Q: What does r²SCANh give for trigonal Zn₈Ge₈MoTe₇O₄₈ (space group P312)?
A: The cell volume per atom is 10.7 Å³ per atom.

Q: What does r2SCAN meta-GGA give for CaMg3Cu8 (space group R3m)?
A: The cell volume per atom is 14.8 Å³ per atom.

Experimentally, Au (Fm-3m) has a volume of 16.96 Å³/atom (diffraction).
Q: What does vdW-DF-C09 give for rhombohedral gold (Au) (space group R3̄m)?
A: The cell volume per atom is 17.1 Å³ per atom.

Q: What does r2SCAN meta-GGA give for monoclinic strontium copper aluminum sulfide SrCuAlS₃ (space group P2₁/m)?
A: The cell volume per atom is 19.4 Å³ per atom.

Task: estimate the r2SCAN meta-GGA result for tetragonal Cr-Rh-Al compound CrRhAl₅ (space group P4/mmm).
Answer: cell volume per atom 15.7 Å³ per atom

Task: estimate the SCAN+rVV10 result for orthorhombic titanium carbide Ti₄C₃ (space group Cmmm).
Answer: cell volume per atom 11.4 Å³ per atom

In the lab, Ca3GeO (Pm-3m) shows a volume of 21.14 Å³/atom (diffraction).
Task: estimate the MACE-MPA-0 (machine-learned potential) result for orthorhombic Ca₃GeO (space group Imma).
Answer: cell volume per atom 21.7 Å³ per atom

Task: estimate the r2SCAN meta-GGA result for rhombohedral silver hafnium oxide Ag₂HfO₃ (space group R3̄c).
Answer: cell volume per atom 14.9 Å³ per atom

Task: estimate the r²SCAN+rVV10 result for H4MnO2F2 (space group C2/m).
Answer: cell volume per atom 8.6 Å³ per atom

Q: What does PET-MAD-S 1.6 (machine-learned potential) give for Rb2CaMgSb2 (space group P-4m2)?
A: The cell volume per atom is 37.2 Å³ per atom.

Q: What does HSE06 hybrid DFT give for tetragonal Sc-Ti-Ga compound Sc₂TiGa (space group P4/mmm)?
A: The cell volume per atom is 19.8 Å³ per atom.

Task: estimate the r2SCAN meta-GGA result for rhombohedral cobalt iron nitride CoFeN₂ (space group R3m).
Answer: cell volume per atom 10.2 Å³ per atom